- SrMg2Ag4, (100) film, about 11 Å thick (on the ordered crystal's own axes), with Au for the outermost Ag: vdW-DF2 computed band gap 0.0 eV
- SnBaLi2S4 (space group I-42m, #121): hybrid DFT (HSE06) computed band gap 3.6 eV; vs measured: band gap = 3.07 eV (powder)
- Dy3NiAlS7 (space group P63): DFT (r2SCAN) (remark: 4f levels left out) computed band gap 1.6 eV
- Sr2V3O18Se5 (space group Pnma, #62), on the r2SCAN+U structure: r²SCAN0 computed band gap 5.2 eV
- Be4SO3 (space group Amm2, #38), +2% biaxial strain in the (001) plane: r²SCAN+D3(BJ) computed band gap 3.7 eV
- WMgSr2O6 (space group Fm-3m, #225): GW (G0W0@r²SCAN) computed band gap 4.9 eV; vs measured: WMgSr2O6 (phase not stated): optical gap = 3.6 eV (absorption onset, approximate)
- Ta2LuLaO8 (space group C2, #5): hybrid DFT (HSE06) computed band gap 5.7 eV
- KLiNp2Br8 (space group P-1): hybrid DFT (HSE06) computed band gap 3.2 eV
- AgGdSrSe2S (space group Cmcm, #63): hybrid DFT (HSE06) computed band gap 2.3 eV
- VW2Te4Se2 (space group P3m1, #156): r²SCAN+rVV10 computed band gap 0.0 eV
- BaLiBS3 (space group P2_1/c, #14): hybrid DFT (HSE06) computed band gap 3.1 eV
- HgCu2SiSTe2Se (space group Cm, #8): DFT (r2SCAN) computed band gap 0.3 eV
- Ti2FePtSb2 (space group I-42d): hybrid DFT (HSE06) computed band gap 1.6 eV
- Cd2(C4H3O2N2)2(C2O4)·2H2O (space group P2_1/c, #14): hybrid DFT (HSE06) computed band gap 4.4 eV
- CuNaC2 (space group P4/mmm, #123): mBEEF computed band gap 1.4 eV
- KGaSnSe4 (space group I222): PBE0 computed band gap 3.5 eV; vs measured: KGaSnSe4 (γ, cubic, Pa-3): band gap = 2.1 eV
- InKTe2 (space group I4/mcm, #140): GW (G0W0@r²SCAN) computed band gap 2.3 eV
- lacunar spinel Nb4GaSe8: hybrid DFT (HSE06) computed band gap 0.4 eV; vs measured: band gap = 0.12 eV (cubic lacunar spinel (high-temperature phase), single crystal, four-probe dc resistivity)
- La5As4N (space group I4, #79): hybrid DFT (HSE06) computed band gap 0.2 eV
- TmFe2B2 (space group I4/mmm): DFT (r2SCAN) (remark: 4f levels left out) computed band gap 0.0 eV
- TlBiSnS3 (space group P21/m): hybrid DFT (HSE06) computed band gap 1.2 eV
- Al4BNP4 (space group R3m): hybrid DFT (HSE06) computed band gap 1.2 eV
- Sr24GaSb8O24B7 (space group P-6m2, #187): r²SCANh computed band gap 2.9 eV
- ε-Bi2O3, -3.6% biaxial strain in the (001) plane, other dimensions held: OFR2 computed band gap 2.0 eV; vs measured: unstrained Bi2O3 (α, monoclinic, P21/c): band gap = 2.8 eV
- chalcopyrite AgInSe2 (space group I-42d), +1.5% biaxial strain in the (110) plane, other dimensions held: hybrid DFT (HSE06) computed band gap 0.9 eV; vs measured: unstrained AgInSe2 (chalcopyrite, I-42d): band gap = 1.24 eV
- ordered Ba0.25Sr0.5Ca0.25Te (space group P2/m, #10): hybrid DFT (HSE06) computed band gap 2.3 eV
- Ge3SiO8 (space group P2/m): hybrid DFT (HSE06) computed band gap 4.4 eV
- Ba2H3F18AsB2 (space group P6_3/mmc, #194): DFT (r2SCAN) computed band gap 6.6 eV
- BiAsO3 (space group I4_1md, #109): hybrid DFT (HSE06) computed band gap 3.7 eV
- AlCuF4 (space group P-43m, #215), at 6 GPa: GW (G0W0@LDA) computed band gap 4.1 eV
- RuLa2Si2 (space group C2/m, #12): hybrid DFT (HSE06) computed band gap 0.0 eV
- CoTaSc2 (space group Imm2, #44): HSEsol computed band gap 0.0 eV